Computed values

## Sc3SiSe2 in C2/c
r²SCAN results
average volume per atom: 21 Å3/atom

## film of cubic V3Sn (100) on TiSi2 (111) (Fddd)
r²SCAN+rVV10 results
work of separation: 3.59 J/m^2
shortest film–substrate distance: 2.34 Å
work function of V3Sn minus that of TiSi2: -0.95 eV

## I-42d CuPN2(100) on P-3m1 BaMg2As2(0001)
r²SCAN+rVV10 results
shortest film–substrate distance: 2.05 Å

## Hf3S4 in Pm-3m
r²SCAN results
calculated density: 8.29 g cm⁻³
energy relative to the most stable decomposition products: 203 meV per atom
atomization energy per atom: 5.98 eV/atom
DOS at the Fermi level: 0.46 per eV per atom

## non-crystalline O0.7143Nb0.2857, S replacing O (S_O), mean over sites
HSE06 results
remark: this method failed its lab check; a learned potential made the glass
(2+/0) transition level above the valence band: 2.66 eV
(2+/0) transition level below the conduction band: 1.65 eV

## CuNbO3 in P21/c, mobile holes (h⁺)
r²SCAN with spin–orbit coupling results
remark: The undoped crystal's own electrons and holes change the coefficient by 10 μV/K or more up to 10¹⁸ per cm³ at 600 K and up to 10²⁰ at 900 K, and the second set's often at heavier doping and lower temperature too. Those values, of which some even have their sign reversed, hang on the gap, and on giving electrons and holes the same relaxation time. r2SCAN usually makes a gap too narrow. HSE06 gives these bands a gap of 1.80 eV
thermopower at 300 K for a doping level of 1e+18 cm⁻³: 728 uV/K
thermopower at 300 K for a doping level of 1e+19 cm⁻³: 530 uV/K
thermopower at 300 K for a doping level of 1e+20 cm⁻³: 333 uV/K
thermopower at 300 K for a doping level of 1e+21 cm⁻³: 145 uV/K

## CaPt3Ga2 in P6/mmm
r²SCAN results
compression modulus: 149 GPa

## Rb2PtH6 in Fm-3m
r²SCAN results
m*_DOS (electrons): 1.4 m_0
effective conduction band density of states (300 K): 4.3e+19 per cm³
energy separation to the next conduction band: 2.40 eV
hole effective mass m_h*: 9.1 m_0
density-of-states mass m_d* for holes: 25 m_0
N_v at 300 K: 3.1e+21 per cm³

## PtO2 in P63mc, vacant O site (Va_O), site 2a at 0 0 0.11
r²SCAN+rVV10 with HSE06 band edges results
number of unpaired electrons (q = 0): 0.00
number of unpaired electrons (q = -1): 1
number of unpaired electrons (q = -2): 2

## α-Cr5Al8 in R3m, Ga replacing Al (Ga_Al) (next to 9 Al and 3 Cr), 1 in 16
AM05 results
remark: doubtful: it includes the strain energy of another functional's geometry
energy of substitution: 0.2 eV

## LaPdPtGe2 in P4/nmm
r²SCAN results
modulus of rigidity: 44.7 GPa
Young's modulus: 120 GPa
Poisson ratio: 0.34
calculated density: 9.99 g cm⁻³
bulk modulus under hydrostatic loading: 128 GPa
A_U: 0.45

## MnSiO3 in R-3
HSE06 results
remark: without LO-TO splitting
maximum zone-center phonon frequency (no LO-TO splitting): 801 cm⁻¹

## amorphous Si4O5N2, Zr on Si's site, mean over sites
HSE06 results
remark: this method missed its lab check in oxides; a learned potential made the glass; HSE06 spreads holes too much in silica; often inside a band
vertical charge transition level above the VBM, charge 0 to -1: 5.93 eV
vertical (Franck–Condon) 0 → -1 transition level below the CBM: -0.51 eV

## Zr2Co in I4/mcm
r²SCAN+rVV10 results
D(E) averaged from about 0.2 eV below to about 0.2 eV above E_F: 1.068 states/eV per atom

## YbSnF6 in R-3
HSE06 results
calculated min. direct gap: 0.43 eV

## primitive tetragonal YRh4B4
r²SCAN results
imaginary part of the dielectric function at 633 nm: 19

## BiCu3S4 in Pmn21
r²SCAN results
Bi 6s orbital occupancy per atom: 1.9
band center ε_6s − E_F of occupied Bi states: -10.86 eV
Bi 6p orbital occupancy per atom: 2.3
Cu 3d orbital occupancy per atom: 9.6
band center ε_3d − E_F of occupied Cu states: -2.44 eV
S 3p orbital occupancy per atom: 4.8

## TiMnCoSi in F-43m
r²SCAN results
highest LO frequency of the IR-active modes: 431 cm⁻¹

## V2WMo2 in R-3m
r²SCAN results
maximum phonon energy: 38 meV

## SeS2 in P1
r²SCAN with spin–orbit coupling results
900 K conductivity-to-relaxation-time ratio (undoped): 0.00019 ×10¹⁸ per Ω m s

## TlIn(CO3)2 in C2/c
r²SCAN shifted to the HSE06 gap results
long-wavelength limit of the optical refractive index n_∞: 1.81
high-frequency dielectric constant: 3.27
real part of the complex refractive index at 589 nm: 1.84
double refraction at long wavelengths: 0.155
refractive-index anisotropy at 589 nm: 0.166
Abbe number (ν_d): 37

## film of cubic LiBr (100) on orthorhombic CsS (101)
r²SCAN+rVV10 results
work of separation: 0.146 J/m^2
shortest film–substrate distance: 3.65 Å
interface dipole (ID): 0.691 eV

## CaTiN2 in Pna21
r²SCAN results
average volume per atom: 15 Å3/atom
experimental value: CaTiN2 (Pmmn): volume 13.41 Å³/atom (293 K, diffraction)

## Sr3Ag7Ge4 in C2/m
r²SCAN results
ρ × λ (worst axis): 45.6 ×10⁻¹⁶ Ω m²

## URh3B in Pm-3m
r²SCAN results
largest atom-resolved magnetic moment: 2.08 Bohr magnetons
J_s: 0.33 T
absolute value of the spin polarization at E_F: 94 %
energy of the lowest non-ferromagnetic order relative to the ferromagnetic state: 50 meV per magnetic atom

## CsSbF6 in R-3, Ge replacing Sb (Ge_Sb), in the growth that favours it most
r²SCAN with HSE06 band edges results
remark: further charges may be stable
formation energy in the -1 charge state with the Fermi level at the valence band maximum: 4.81 eV

## Hf3Nb3Ir2 in Pmm2
HISS results
average volume per atom: 18 Å3/atom

## Ce3AgGeS7 in P63, at 600 K
r²SCAN results
frequency below which phonons contribute 50% of κ_L in 100 nm grains: 43 cm⁻¹
frequency below which phonons contribute 90% of κ_L in 100 nm grains: 93 cm⁻¹

## β-LuAlB4
r²SCAN results
average volume per atom: 10 Å3/atom
experimental value: volume 9.88 Å³/atom (298 K, diffraction)

## HfZrAg in I4mm
SCAN results
D(E) averaged from about 0.2 eV below to about 0.2 eV above E_F: 0.429 states/eV per atom
Fermi velocity averaged over the Fermi surface: 4.652 10⁵ m/s

## BiIn2Se4 in Imma
r²SCAN+rVV10 results
enthalpy of formation: -0.5 eV/atom

## Sr4Ta3VO12 in R-3
r²SCAN results
enthalpy of formation: -3.2 eV/atom